DFT results

When a 2D sheet of ZnMgCl4 (P2/m) (2L) is calculated with PET-OMAD-S+D3(BJ) (machine-learned potential), the cleavage energy Ecl is 0.3 J m-2.

When Fe2ZrSi2 (I4/mmm) is calculated with r2SCAN, the theoretical energy band gap is 0.0 eV.

We ran r2SCAN, of the electrons alone, at long wavelengths on ZrHfO4 (P21212) and found that its index of refraction (n) is 2.130 and its optical birefringence is 0.084.

We ran r2SCAN+rVV10 on EuCu2Te2 (P-3m1) and found that its theoretical energy band gap is 0.1 eV.

We ran PBEsol on tetragonal TiH2 and found that its intrinsic resistivity at 300 K is 23 μΩ cm. In the lab, TiH2 (Fm-3m) shows a resistivity of 71 μΩ cm (polycrystal, 298 K, AC impedance at 10 Hz).

We ran HSE06@PBE on GaSrGeH (P3m1) (at the lattice parameters of BaGaGeH) and found that its theoretical energy band gap is 0.7 eV.

When InLi3 (Fm-3m) is calculated with PBEsol with the coupling to phonons, the Sommerfeld constant γ is 5.68 mJ/(mol K²).

When Ni12RaB6 (Cmcm) is calculated with r2SCAN, the density is 8.03 g cm⁻³, the E_hull (compound itself excluded from the hull) is 82 meV per atom, the cohesive energy of the solid is 5.17 eV per atom and the total DOS at the Fermi energy is 0.53 per eV per atom.

We ran r2SCAN on K2PH2 (Imm2) and found that its mean atomic volume is 24 Å³/atom.

We ran PBEsol on half-Heusler AgMgAs and found that its density is 5.779 g cm⁻³, its avg. NN distance rNN is 2.684 angstrom, its a is 6.197 angstrom and its average of the 4 shortest interatomic distances from the As site is 2.684 angstrom. In experiments on it, a = 6.24 Å (C1 type (fluorite-like)).

We ran MACE-MPA-0 (machine-learned potential) on AlCa3N3 (P4/mmm) and found that its second-order elastic constant C44 is 33.25 GPa.

We ran r2SCAN on Hf5H3 (R-3m) and found that its density is 12.55 g cm⁻³, its E_hull (compound itself excluded from the hull) is 39 meV per atom, its cohesive energy of the solid is 5.15 eV per atom and its total DOS at the Fermi energy is 0.38 per eV per atom.